First-principles data

Formula & Space group & System & expt. & Method & Cell volume per atom [Å^3/atom] \\
\hline
Ba8Pt7HfTe8O48 & P312 & - & - & r2SCANh & 15.4 \\
C13H9Fe2NO6S & P-1 & - & - & r2SCAN+rVV10 & 11.4 \\
RuPd2Pt & P4mm & - & - & DFT-r2SCAN & 14.6 \\
LaYV2O8 & I-4m2 & 9 GPa & - & DFT-PBEsol & 13.2 \\
NaSr3SbO6 & R-3c & - & - & DFT-r2SCAN & 14.5 \\
TiTa3 & Fm-3m & - & - & BEEF-vdW & 18.0 \\
SnWO5 & P21/c & - & - & r2SCAN+rVV10 & 11.7 \\
PtAl4Pb & P4/mmm & - & - & DFT-HSE06 & 20.3 \\
Nb2Ta & C2/m & +0.5% [100] uniaxial strain & - & DFT (LDA) & 17.2 \\
ScWV4 & F-43m & - & - & DFT-r2SCAN & 15.0 \\
Ca3Sb2 & P-3m1 & - & - & DFT (LDA) & 30.6 \\
Sn5Te7 & P-3m1 & - & - & r2SCAN+rVV10 & 31.7 \\
Pd3Pt4Al & I4/mmm & - & - & DFT-r2SCAN & 14.8 \\
TiIrBi & F-43m & - & - & DFT-r2SCAN & 20.6 \\
CrP4O11 & P-1 & - & - & r2SCAN+U & 13.1 \\
Zn2FeWO6 & P21/c & - & - & r2SCAN+U & 10.6 \\
SrPdSn3 & I4mm & - & volume 25.77 Å³/atom (diffraction) & DFT-PBEsol & 25.7 \\
GaBrF & P-1 & - & - & r2SCAN+rVV10 & 21.3 \\
W2CoPd4Cu & P4/mmm & - & - & DFT-r2SCAN & 14.2 \\
Ni2Zn2H & Cmce & - & - & DFT-r2SCAN & 10.0 \\
Sc2Cr2CSi2 & C2/m & 16 GPa & - & MACE-MPA-0 (machine-learned potential) & 12.9 \\
SbTeSe4 & P2/m & - & - & r2SCAN+rVV10 & 27.0 \\
MgScPt & P21/m & - & - & DFT-HSE06 & 18.7 \\
CoNi3 & R-3m & biaxial ε_∥ = +2.4%, (0001) plane & - & DFT-r2SCAN & 10.9 \\
B2 PdAl & Pm-3m & - & - & DFT-PBEsol & 14.1 \\
VCoGe & Pnma & biaxial ε_∥ = -1%, (100) plane & - & DFT-r2SCAN & 12.5 \\
MnSbS2Br & C2/m & biaxial ε_∥ = -3%, (001) plane & unstrained MnSbS2Br (C2/m): volume 23.38 Å³/atom (diffraction) & DFT-r2SCAN & 22.7 \\
BaSr2Lu2O5Te & I4mm & - & - & DFT-PBEsol & 19.0 \\
Heusler TiCo2Al & Fm-3m & - & - & EAM (force field) & 13.8 \\
ZnWO4 & I41/a & - & ZnWO4 (P2/c): volume 11.03 Å³/atom (diffraction) & DFT-HSE06 & 11.7 \\
Mn5FeCr6N12 & P4/mmm & - & - & DFT-r2SCAN & 9.0 \\
RbGaH4 & F-43m & - & - & DFT-HSE06 & 18.6 \\